DFT results

At the r2SCAN level, zinc tin diarsenide (P$\bar{4}$m2) shows a calculated least direct gap of 0.12 eV. Experiment gives ZnSnAs2 (I-42d) a band gap of 0.7 eV (polycrystal, thermal gap from Arrhenius slope of high-temperature conductivity). According to HSE06, ordered Hg$_{0.5}$Cd$_{0.5}$S (P$\bar{4}$m2) has a calculated least direct gap of 1.19 eV. According to PBE, zirconium(IV) oxide (I4/m) has a calculated least direct gap of 4.22 eV. As measured, ZrO2 (monoclinic, P21/c) has a smallest direct gap of 5.3 eV (electron energy loss spectroscopy). At the HSE06 level, BaPb$_2$HfO$_6$ (R3) shows a calculated least direct gap of 3.63 eV, a density of 9.22 g/cm³ and an energy above competing phases of 51 meV/atom. At the r2SCAN+rVV10 level, TlAgHgTeSe (Pnma) (NM calculation) shows a calculated least direct gap of 0.57 eV. According to PBE, Na3CO2I3 (C2/m) has a calculated least direct gap of 3.52 eV. At the HSE06 level, Cu$_2$ZrCl$_6$ (C2) shows a calculated least direct gap of 2.89 eV. At the r2SCAN+rVV10 level, Na$_5$SbS$_4$I$_2$ (Amm2) shows a calculated least direct gap of 2.11 eV. At the r2SCAN level, LiCrGeS$_4$ (Imma) shows a calculated least direct gap of 0.37 eV. According to HSE06, AgHg$_2$Xe$_2$I$_5$ (P1) has a calculated least direct gap of 2.38 eV. According to HSE06, Cs3BiTeO6 (R3m) has a calculated least direct gap of 2.90 eV, a density of 5.86 g/cm³ and an energy above competing phases of 178 meV/atom. According to r2SCAN+U, NaGdTi2O6 (Pmn2_1) has a calculated least direct gap of 3.03 eV. At the r2SCAN level, Ba$_4$CoO$_5$ (Cmcm) shows a calculated least direct gap of 0.87 eV. At the HSE06 level, CuHgAlBr6 (P1) shows a calculated least direct gap of 3.25 eV. At the PBE level, CsMn$_2$SnS$_6$ (Cmcm) shows a calculated least direct gap of 0.21 eV. According to HSE06, Ca$_2$GaTaO$_6$ (P2$_1$/c) has a calculated least direct gap of 6.19 eV. According to HSE06, CaSiH$_6$ (F$\bar{4}$3m) has a calculated least direct gap of 3.70 eV. At the r2SCAN level, RbTl2Cr3Se6 (C2/m) shows a calculated least direct gap of 0.47 eV. According to HSE06, BiTaO4 (C2/c) has a calculated least direct gap of 4.16 eV, a calculated band gap with spin-orbit coupling of 3.81 eV, a density of 9.03 g/cm³ and an energy above competing phases of 8 meV/atom. Experiment gives BiTaO4 (phase not stated) a band gap of 2.7 eV and a density of 9.149 g/cm³ (from XRD lattice parameters). Experiment gives BiTaO4 (P-1) a band gap of 3.06 eV (powder, UV-vis diffuse reflectance). According to r2SCAN, CaAgBi (P6$_3$mc) has a calculated least direct gap of 0.10 eV. According to r2SCAN+U, Na$_3$MnI$_2$Cl$_3$ (P2/m) has a calculated least direct gap of 3.26 eV. According to HSE06, KBa3MgSb3 (Pm) has a calculated least direct gap of 1.38 eV and a density of 4.33 g/cm³. At the r2SCANh level, Li3ZnAlS4 (Pna2_1) shows a calculated least direct gap of 4.77 eV, a density of 2.44 g/cm³ and an energy above competing phases of 31 meV/atom. According to r2SCAN, rubidium tantalate (Pm$\bar{3}$m) has a calculated least direct gap of 2.99 eV. At the HSE06 level, Mg$_5$Nb$_2$Se$_4$Cl$_8$ (P$\bar{3}$m1) shows a calculated least direct gap of 1.31 eV. At the HSE06 level, AgH$_2$F$_3$ (Immm) shows a calculated least direct gap of 4.40 eV. At the r2SCAN+U level, nickelous carbonate (R$\bar{3}$c) shows a calculated least direct gap of 4.12 eV. According to HSE06, alpha-PbO2-type titanium(IV) oxide has a calculated least direct gap of 4.28 eV. In experiments on TiO2 (anatase, I41/amd), the smallest direct gap is 3.98 eV (experiment quoted from earlier work). At the HSE06 level, lithium metaborate (C222) shows a calculated least direct gap of 9.23 eV, a density of 2.95 g/cm³ and an energy above competing phases of 85 meV/atom. As measured, LiBO2 (P21/c) has an optical gap of 7.56 eV (vacuum-UV transmission cutoff). As measured, LiBO2 (phase not stated) has a density of 2.18 g/cm³ (298 K, monoclinic). At the HSE06+D3 level, PbBi$_2$Se$_4$ (R$\bar{3}$m) shows a calculated least direct gap of 0.59 eV, a density of 8.23 g/cm³ and an energy above competing phases of 1 meV/atom. As measured, it has a band gap of 0.32 eV. At the HSE06 level, K$_2$AgRhF$_6$ (R3) shows a calculated least direct gap of 4.57 eV. According to HSE06, RbAl2NbO6 (P-31m) has a calculated least direct gap of 4.81 eV.